Co3RuPtNi3 in Fmmm was studied in PBEsol+DMFT, where its calculated band gap Eg equals 0.00 eV.

NiIr3Si4 in R3 (spin-unpolarized) was studied in DFT (r2SCAN), where its calculated band gap Eg equals 0.00 eV.

SrMgHf7O16 in P1 was studied in PBE0, where its calculated band gap Eg equals 6.34 eV.

Within DSH, K3Ag3Sb2 in R-3m is found to have a calculated band gap Eg of 2.02 eV.

CsKCdI4 in P21/m was studied in r2SCAN+rVV10, where its calculated band gap Eg equals 3.31 eV.

VSn2PtSe8 in P3m1 (+1.6% [0001] uniaxial strain, lateral dimensions fixed) was studied in HSEsol, where its calculated band gap Eg equals 0.00 eV.

Within hybrid DFT (HSE06), NiPdAuIn in Pmmm is found to have a calculated band gap Eg of 0.00 eV.

Within hybrid DFT (HSE06), ScCuZnAl in F-43m is found to have a calculated band gap Eg of 0.00 eV.

Ba2Ca2P2S in I4/mmm was studied in hybrid DFT (HSE06), where its calculated band gap Eg equals 1.13 eV.

Within hybrid DFT (HSE06), Cs2TlHCl6 in I4mm is found to have a calculated band gap Eg of 3.22 eV.

Within hybrid DFT (HSE06), Pr2Ru2O7 in Fd-3m (remark: 4f levels left out) is found to have a calculated band gap Eg of 1.56 eV. As measured, it has a band gap of 0.25 eV (at an unstated temperature, from the optical conductivity).

Within hybrid DFT (HSE06), MoGeSiP6 in P1 is found to have a calculated band gap Eg of 0.68 eV.

Na2Cu2CrSe4 in C2/m was studied in hybrid DFT (HSE06), where its calculated band gap Eg equals 0.00 eV.

Within DFT (r2SCAN), Sr3Rh4Ga2 in C2/m is found to have a calculated band gap Eg of 0.00 eV.

BaSrCa2N8 in P2 was studied in HSE03, where its calculated band gap Eg equals 0.00 eV.

IrCu6Zn10 in P-31m was studied in DFT (r2SCAN), where its calculated band gap Eg equals 0.00 eV.

Within DFT (r2SCAN), Zn3Si2O7 in P21 is found to have a calculated band gap Eg of 3.61 eV.

RbInO in Cmcm was studied in hybrid DFT (HSE06), where its calculated band gap Eg equals 0.00 eV.

Within hybrid DFT (HSE06), Mg2Cd3SeS4 in I-4m2 is found to have a calculated band gap Eg of 2.68 eV.

Within TASK, IrRh5Ni3 in P31m is found to have a calculated band gap Eg of 0.00 eV.

Sc2S3 in C2/m was studied in GW (G0W0@r2SCAN), where its calculated band gap Eg equals 2.43 eV. In experiments on Sc2S3 (Fddd), the band gap is 2.8 eV.

Within hybrid DFT (HSE06), Ca2BiPO6 in Cmc21 is found to have a calculated band gap Eg of 4.75 eV.

IrAgB in Fdd2 was studied in DFT (r2SCAN), where its calculated band gap Eg equals 0.00 eV.

Within DFT (r2SCAN), InSbO4 in P2/c is found to have a calculated band gap Eg of 1.89 eV.

Ba2Bi2O5 in Ima2 (cell parameters taken from Ba2In2O5) was studied in HSEsol+SOC, where its calculated band gap Eg equals 0.00 eV.

Within hybrid DFT (HSE06), the (100) surface of Nb6MoRu in I4/mmm (9.1 Å film) is found to have a calculated band gap Eg of 0.00 eV.

Within DFT (LDA), rocksalt ZrC in Fm-3m is found to have a calculated band gap Eg of 0.00 eV.

RbTiPO5 in Pna21 (at 2.5 GPa) was studied in hybrid DFT (HSE06), where its calculated band gap Eg equals 4.87 eV. When RbTiPO5 (Pna21) at ambient pressure is measured, the optical gap is 3.35 eV (along b, polarized transmission).

BaCa2F6 in C2/m was studied in hybrid DFT (HSE06), where its calculated band gap Eg equals 8.33 eV.

Sb2SSeTe in P21/m was studied in HSEsol, where its calculated band gap Eg equals 0.41 eV.

Sc2W2BC2 in P1 (+0.8% isotropic strain within the (001) plane) was studied in HSE03, where its calculated band gap Eg equals 0.00 eV.

Within r2SCAN+rVV10, PdS6Br2 in P-1 (uniaxially strained by -1% along [001]) is found to have a calculated band gap Eg of 1.20 eV.